First-principles data

Compound, Space group, Case, Theory, Remark, Result, measured
cubic perovskite RbPbCl3, "Pm-3m, no. 221", -, r2SCAN+rVV10, -, EFG V_zz (Rb) 0.00 ×10²¹ V/m²; EFG V_zz (Pb) 0.00 ×10²¹ V/m²; EFG V_zz (Cl) 7.37 ×10²¹ V/m²; EFG asymmetry parameter η at the Cl site 0.00; Cl quadrupolar coupling magnitude 14.6 MHz; highest nuclear quadrupole resonance frequency of chlorine 7.28 MHz, -
Ag1 Au1 Ga2 O4, "P-6m2, no. 187", -, r2SCAN shifted to the HSE06 gap, -, ordinary refractive index at 589 nm 2.68; refractive index n_c at 589 nm 2.31, -
Rb3HSe2O8, C2/c, -, DFT-r2SCAN, -, average Bader volume per Rb atom 25.8 Å^3; average Bader volume per H atom 1.2 Å^3; average Bader volume per Se atom 8.6 Å^3; average Bader volume per O atom 18.0 Å^3, -
ordered SrCdSi0.25Ge0.75, "I4mm, no. 107", -, DFT (LDA), -, N(E) within ~0.4 eV of E_F 0.275 states/eV per atom, -
body-centered tetragonal NbO2, "I41/a, no. 88", -, r2SCANh, -, atomic volume 11.7 Å^3/atom, volume 11.72 Å³/atom (diffraction)
Ba1 Hf2 S6 Sn1, "Pmn21, no. 31", -, HSEsol, -, formation energy from the elements -1.64 eV atom⁻¹, -
hexagonal Co (0001)/Sr3GaN3 (0001), -, -, r2SCAN+rVV10, -, smallest cross-interface atomic separation 1.91 angstrom; interfacial dipole 2.78 eV, -
Au2 P2 Se6 Tl2, "C2/m, no. 12", CB electrons, HSE06 with spin–orbit coupling, -, thermoelectric power at 600 K and a carrier density of 1e+18 cm⁻³ -545 μV K⁻¹; thermoelectric power at 600 K and a carrier density of 1e+19 cm⁻³ -350 μV K⁻¹; thermoelectric power at 600 K and a carrier density of 1e+20 cm⁻³ -173 μV K⁻¹; thermoelectric power at 600 K and a carrier density of 1e+21 cm⁻³ -48 μV K⁻¹, -
Bi3 Fe1 O7, "P21, no. 4", -, r2SCAN+U and PBEsol+U, -, ion-clamped dielectric constant 9.05; ε_ionic 21.8; refractive index 3.01; n_max − n_min 0.167; reflectance R (hν < E_g) 0.251; electronic polarizability 26.7 Å³ per formula unit, -
Al1 B2, "P6/mmm, no. 191", under uniaxial strain of +2% in the [1-100] direction, DFT-r2SCAN, -, atomic volume 8.6 Å^3/atom, -
C8 Ta1 Ti7, "Fm-3m, no. 225", -, DFT-r2SCAN, -, pressure dependence ∂ν_i/∂P of the highest-frequency vibration 3.3 cm-1/GPa; Grüneisen constant of the highest-frequency vibration 1.15; lowest mode Grüneisen constant from 50 cm-1 upwards 1.09; bulk modulus of elasticity 272 GPa, -
Cu3Si, I4/mmm, -, DFT-r2SCAN, -, Tc with μ* = 0.10 0.00 K; Tc with μ* = 0.16 0.00 K, -
Co1 Cu1 Zr1(001) surface, "Imma, no. 74", -, DFT-r2SCAN, -, surface formation energy 2.05 J m⁻², -
Bi1 O4 Sc1, "I41md, no. 109", -, DFT-r2SCAN, -, formation energy from the elements -2.12 eV atom⁻¹, -
Cs2 Mg2 Po3, "C2/m, no. 12", -, r2SCAN shifted to the HSE06 gap with spin–orbit coupling, -, n(0) 2.39; ion-clamped dielectric constant 5.71; 589 nm refractive index 2.65; Δn(λ → ∞) 0.049; optical birefringence at 589 nm 0.129; energy at which direct absorption first reaches 1 per micrometre 1.44 eV, -
Mn4 Ni1 O5, "I4/m, no. 87", -, r2SCAN+U, -, formation energy from the elements -1.81 eV atom⁻¹, -
Co5 Cr1 Mn6, "Cmmm, no. 65", -, DFT-r2SCAN, -, g(E_F) 0.61 per eV per atom, -
NaTlMnCl5, C2/c, -, r2SCAN+U+rVV10, -, formation energy relative to the convex hull 158 meV per atom; ρ_calc 3.48 g/cm³; E_form (SOC) -1.325 eV atom⁻¹, -
La3 Ru2 Sn7, "Cmmm, no. 65", -, DFT-r2SCAN, -, intensity reflection coefficient at 450 nm 48 %; intensity reflection coefficient at 550 nm 51 %; intensity reflection coefficient at 633 nm 50 %; intensity reflection coefficient at 650 nm 50 %, -
Gd1 K1 Mn1 Te3, "Cmcm, no. 63", -, r2SCAN+rVV10 shifted to the HSE06 gap, -, "calculated excess of the optical onset over the energy gap 0.25 eV; energy at which direct absorption first reaches 10 per micrometre 2.58 eV; optical absorption coefficient for vertical transitions at a wavelength of 589 nm 0.00 per μm; ideal solar cell efficiency η (thickness L = 0.5 μm, direct absorption) 12.9 %", -
ordered MgS0.25Se0.5Te0.25, "R3m, no. 160", -, DFT-HSE06, -, calculated energy gap 2.33 eV, -
Pb1 Sr2(001) surface, "Pnma, no. 62", slab thickness = 15.1 Å, HISS+SOC, doubtful: the gap is so narrow that the bands may be crossed or inverted, calculated direct band gap 0.055 eV, -
ordered AgIn0.5Al0.5Te2, "I-4, no. 82", "V_In defect, Δμ at the growth limit of lowest defect ΔH_f", r2SCAN+rVV10 with HSE06 band edges, -, formation energy at the VBM for charge state +3 2.48 eV; formation energy at the VBM for charge state +2 2.26 eV; formation energy at the VBM for charge state +1 2.47 eV; formation energy at the VBM for charge state 0 2.00 eV; formation energy at the VBM for charge state -2 3.23 eV; formation energy at the VBM for charge state -3 4.07 eV, -
Br2 Cl2 Cs2 Pt1, "Pmm2, no. 25", -, r2SCAN+rVV10, -, energy spacing of the two uppermost valence bands 0.00 eV, -
RbAgNa2SeS, Imm2, -, r2SCAN+SOC, -, formation energy from the elements -0.84 eV atom⁻¹, -
Ge1 Pb1 S3, "P21/c, no. 14", -, r2SCAN+rVV10, -, formation energy relative to the convex hull 0.0 meV per atom; cohesive energy per atom 3.82 eV atom⁻¹; ρ_calc 5.02 g/cm³; E_form (SOC) -0.496 eV atom⁻¹, density 5.05 g/cm³ (monoclinic)
Ag2 S5 Sr2 Zr1, "C2/m, no. 12", -, r2SCAN with spin–orbit coupling, "The undoped crystal's own electrons and holes change the coefficient by 10 μV/K or more up to 10¹⁸ per cm³ at 600 K and up to 10¹⁹ at 900 K, and the second set's often at heavier doping and lower temperature too. Those values, of which some even have their sign reversed, hang on the gap, and on giving electrons and holes the same relaxation time. r2SCAN usually makes a gap too narrow. HSE06 gives these bands a gap of 1.16 eV", relaxation-time-normalized electrical conductivity of the undoped crystal at 300 K 1.3e-05 ×10¹⁸ per Ω m s; relaxation-time-normalized electrical conductivity of the undoped crystal at 600 K 0.013 ×10¹⁸ per Ω m s; relaxation-time-normalized electrical conductivity of the undoped crystal at 900 K 0.17 ×10¹⁸ per Ω m s, -
F3 O2 Re1, "P21/c, no. 14", -, r2SCAN+rVV10, -, "square root of the a-axis mean-square displacement of Re at 298 K 0.121 angstrom; r.m.s. amplitude of vibration of rhenium parallel to the b axis at 298 K 0.104 angstrom; u_rms,∥c(Re, 298 K) 0.114 angstrom; square root of the a-axis mean-square displacement of O at 298 K 0.162 angstrom; r.m.s. amplitude of vibration of oxygen parallel to the b axis at 298 K 0.130 angstrom; u_rms,∥c(O, 298 K) 0.146 angstrom", -
Ta5C2Ge2Sn, R3m, -, optB88-vdW, -, atomic volume 18.3 Å^3/atom, -
Y6SbP2S3, C2/m, -, DFT-r2SCAN, -, unscreened intraband plasma energy 3.88 eV; lowest principal unscreened plasma frequency 3.16 eV; first (lowest) plasmon energy 1.68 eV; width Δ(ħω) of the transparency band above the plasmon 0.00 eV; fraction of incident sunlight absorbed by an opaque specimen 54 %; T_lum (film thickness 10 nm) 69 %, -
Ag1 Al1 Ge1 Se4, "I-4, no. 82", temperature: 600 K, r2SCAN+rVV10, -, median mean free path (MFP) of heat-conducting phonons 24 nm; thermal-conductivity-weighted median phonon group velocity 1.7 km/s; median phonon lifetime (heat-carrying modes) 13 ps, -
Al3 C3 Sc1, "P63/mmc, no. 194", -, derived from HSE06 under pressure (with r2SCAN's cells and pressures), -, magnitude of the band gap volume deformation potential (HSE06) 1.06 eV, -